First-principles data

| compound | symmetry | system | expt. | theory | result |
|---|---|---|---|---|---|
| UCoC2 | P4/nmm | - | - | DFT (r2SCAN) | density ρ 12.17 g/cm^3; crystal binding energy relative to isolated atoms 6.51 eV atom⁻¹ |
| KLiTe | P4/nmm | +2% uniaxial strain along [001] | - | DFT (PBEsol) | softest optical mode frequency at q = 0 (negative if unstable) 67.31 cm^-1; κl,avg (300 K) 2.201 W/(m·K); basal-plane (⊥ c) lattice thermal conductivity at T = 300 K 2.637 W/(m·K); lattice contribution to the c-axis thermal conductivity at 300 K 1.328 W/(m·K); mean κ_lat of the monoisotopic crystal at T = 300 K 2.284 W/(m·K) |
| VTaTiC3 | P3m1 | - | - | PET-OMat-S (machine-learned potential) | softest optical mode frequency at q = 0 (negative if unstable) 134.5 cm^-1 |
| FeSi-type RuSi | - | - | band gap 0.26 eV (electrical transport) | hybrid DFT (HSE06) | calculated band-gap energy 0.75 eV |
| ScBe3AlC3 | R3m | - | - | hybrid DFT (HSE06) | HSE06 bulk modulus 192 GPa; modulus of rigidity from HSE06 173 GPa; Young's modulus calculated with HSE06 398 GPa |
| zinc-blende ZnSe | F-43m | -2.4% uniaxial strain along [001] | unstrained ZnSe (F-43m): volume 22.55 Å³/atom (diffraction) | DFT (PBEsol) | cell volume per atom 22.2 Å^3/atom |
| LaRhBi | F-43m | - | - | r²SCAN+rVV10 | E_hull (compound itself excluded from the hull) 80 meV/atom; density of states at the Fermi energy 1.85 per eV per atom |
| EuMgSiO4 | I-4 | - | - | DFT (r2SCAN) | cell volume per atom 13.7 Å^3/atom |